{"formula": "LiHgBiF6", "sg": "P3, no. 143", "case": "-0.5% uniaxial strain along [0001]", "xc": "r²SCAN", "unit-cell edge length a [Å]": 5.801, "c-axis length [Å]": 3.772, "calculated density [g/cm^3]": 8.014, "average distance from each atom to its closest neighbor [Å]": 2.176, "smallest first-neighbour distance of fluorine [Å]": 2.096, "largest F–ligand distance in the first coordination shell [Å]": 2.469}
{"formula": "Bi6TeO12", "sg": "R-3, no. 148", "case": "F on the O site (F_O), site 18f at 0.04 0.2 0.39", "xc": "r2SCAN+rVV10 with HSE06 band edges", "trap level E_t − E_v (1+/1-) [eV]": 2.30, "trap depth E_c − E_t (1+/1-) [eV]": 1.23}
{"formula": "Ta2W3Mo2", "sg": "R-3m, no. 166", "xc": "r²SCAN", "electronic density of states N(E_F) with SO coupling [per eV per atom]": 0.37}
{"formula": "CuNbO3", "sg": "Pnma, no. 62", "xc": "r²SCAN", "m_h* (∥ b) [m0]": 5.2, "hole effective mass along [100] [m0]": 6.2, "m_h* (∥ c) [m0]": 6.4}
{"formula": "Ti3O5", "sg": "P1, no. 1", "expt.": "Ti3O5 (Cmcm): volume 10.77 Å³/atom (diffraction)", "xc": "r2SCAN+U", "average volume per atom [A^3/atom]": 11.8}
{"formula": "La4N2O3", "sg": "C2/m, no. 12", "case": "+0.8% biaxial strain in the (001) plane", "xc": "r²SCAN", "calculated direct band gap [eV]": 2.087}
{"formula": "WCl5", "sg": "C2/m", "xc": "r2SCAN+U+rVV10", "total magnetic moment per atom [μB/atom]": 0.17}
{"formula": "ScAlCl6", "sg": "C2, no. 5", "xc": "r2SCAN+rVV10", "effective mass of holes in a direction inclined at 11° to [101] [m0]": 1.2, "effective mass of holes in a direction inclined at 11° to [10−1] [m0]": 3.6, "m_h* (∥ b) [m0]": 7.0}
{"formula": "LiMgPdF6", "sg": "P4_2nm, no. 102", "xc": "r2SCAN shifted to the HSE06 gap", "refractive index perpendicular to the c axis at 589 nm": 1.64, "RI at 589 nm (along c)": 1.69}
{"formula": "C19H19FeN", "sg": "P21", "xc": "r2SCAN+rVV10", "n(C 2p) per atom summed over filled states": 2.9, "DOS-weighted average of E − E_VBM over occupied C 2p states [eV]": -5.17}
{"formula": "BaPt(PO4)2", "sg": "C2/m, no. 12", "case": "hole transport", "xc": "HSE06 + SOC", "Seebeck coefficient at 900 K and a carrier concentration of 1e+18 cm⁻³ [uV/K]": 773, "Seebeck coefficient at 900 K and a carrier concentration of 1e+19 cm⁻³ [uV/K]": 575, "Seebeck coefficient at 900 K and a carrier concentration of 1e+20 cm⁻³ [uV/K]": 377, "Seebeck coefficient at 900 K and a carrier concentration of 1e+21 cm⁻³ [uV/K]": 179}
{"formula": "C15H12N2OS", "sg": "P-1", "xc": "r2SCAN+rVV10", "K_0 [GPa]": 12}
{"formula": "Mn2Pt3Cu3", "sg": "Pmmm, no. 47", "xc": "r²SCAN", "C44 [GPa]": 104, "C55 [GPa]": 93.7, "C66 [GPa]": 101}
{"formula": "NbFe3", "sg": "Fm-3m, no. 225", "xc": "r²SCAN", "total magnetic moment per atom [μB/atom]": 1.49}
{"formula": "CsNa2CuO2", "sg": "I4/mmm, no. 139", "xc": "r²SCAN", "energy spacing of the two uppermost valence bands [eV]": 0.00}
{"formula": "Ce3AgS6", "sg": "Cmc2_1, no. 36", "xc": "r²SCAN", "total magnetic moment per atom [μB/atom]": 0.00}
{"formula": "Ba2LaGaS5", "sg": "P-1", "xc": "r2SCAN+rVV10", "ratio of bulk to shear moduli (K/G)": 1.94, "longitudinal speed of sound [km/s]": 3.95, "S-wave velocity V_S [km/s]": 2.19, "average speed of sound [km/s]": 2.44, "Debye temperature (Θ_D) [K]": 240, "κ_min [W m-1 K-1]": 0.51}
{"formula": "MgNi2As2", "sg": "C2/m, no. 12", "xc": "r²SCAN", "average volume per atom [A^3/atom]": 15.4}
{"formula": "TaO", "sg": "Pm-3m", "xc": "r²SCAN", "mean on-site interatomic force constant (IFC) for Ta [N/m]": 262, "mean on-site interatomic force constant (IFC) for O [N/m]": 224}
{"formula": "Ra2P2S6", "sg": "P2_1/c, no. 14", "xc": "r2SCAN+rVV10", "E above hull [meV atom⁻¹]": 0.0, "atomisation energy per atom [eV/atom]": 4.26, "calculated density [g/cm^3]": 4.46, "ΔE_f with SOC [eV/atom]": -1.370}
{"formula": "Mg4Se3S", "sg": "Pmn21", "case": "N on Se's site, site 4b at 0.25 0.33 0.12, in the growth that favours it most", "xc": "r2SCAN+rVV10 with HSE06 band edges", "energy of defect formation with the Fermi level at the gap centre [eV]": 1.48}
{"formula": "Hf5CuZn4", "sg": "P4/mmm, no. 123", "xc": "r²SCAN", "average Bader volume per Hf atom [Å³]": 16.4, "average Bader volume per Cu atom [Å³]": 18.1, "average Bader volume per Zn atom [Å³]": 18.7}
{"formula": "SrZrGe2O7", "sg": "C2, no. 5", "xc": "r²SCAN", "remark": "signs depend on the cell's orientation", "piezoelectric coefficient d14 [pC/N]": 6.8, "piezoelectric coefficient d16 [pC/N]": 4.5, "piezoelectric coefficient d21 [pC/N]": 1.1, "piezoelectric coefficient d22 [pC/N]": -2.6, "piezoelectric coefficient d23 [pC/N]": -1.5, "piezoelectric coefficient d25 [pC/N]": 2.9}
{"formula": "α-Pt2Si", "expt.": "volume 15.49 Å³/atom (diffraction)", "xc": "r2SCAN+rVV10", "average volume per atom [A^3/atom]": 15.4}
{"formula": "CoSn4", "sg": "P4/nbm", "case": "(101) surface, 8.3 Å film", "xc": "HISS+SOC", "vacuum work function [eV]": 4.60}
{"formula": "Sc8Ge3SiTe4", "sg": "R-3m, no. 166", "xc": "r²SCAN", "ε_1 at 633 nm": 4.7, "imaginary relative permittivity (2nk) at 633 nm": 14}
{"formula": "RhAuCd2In2", "sg": "P4/mmm, no. 123", "xc": "GGA-PBEsol", "E_f [eV/atom]": -0.16}
{"formula": "MnVP2O7", "sg": "C2, no. 5", "xc": "r2SCAN+U", "E_f [eV/atom]": -2.46}
{"formula": "TlCuSb2S4", "sg": "Cmcm, no. 63", "xc": "r²SCAN", "principal EFG component V_zz at the Tl site [×10²¹ V/m²]": 6.34, "quadrupole asymmetry parameter for thallium": 0.44, "principal EFG component V_zz at the Cu site [×10²¹ V/m²]": -4.98, "quadrupole asymmetry parameter for copper": 0.61, "modulus of the copper nuclear quadrupole coupling e²Qq/h [MHz]": 26.5, "highest ν_NQR(Cu) [MHz]": 14.1}
{"formula": "Sr3MgIn2", "sg": "P4/mmm, no. 123", "xc": "PET-OMat-S (machine-learned potential)", "shear modulus (VRH average) [GPa]": 17.81, "isotropic Young's modulus in the Voigt–Reuss–Hill (VRH) scheme [GPa]": 43.45, "C11 [GPa]": 41.91, "C12 [GPa]": 17.62, "C13 [GPa]": 18.62, "C33 [GPa]": 39.26}
{"formula": "MgRu2Ge2", "sg": "P4/mbm, no. 127", "xc": "r²SCAN", "principal EFG component V_zz at the Mg site [×10²¹ V/m²]": 0.40, "quadrupole asymmetry parameter for magnesium": 0.00, "modulus of the magnesium nuclear quadrupole coupling e²Qq/h [MHz]": 1.91, "highest ν_NQR(Mg) [MHz]": 0.573, "principal EFG component V_zz at the Ru site [×10²¹ V/m²]": 1.79, "quadrupole asymmetry parameter for ruthenium": 0.76}
{"formula": "CmHP4O12", "sg": "P-1, no. 2", "xc": "r²SCAN", "absolute local spin moment on curium including SOC [Bohr magnetons]": 6.28, "net spin magnetisation including spin-orbit coupling [μB per formula unit]": 6.84}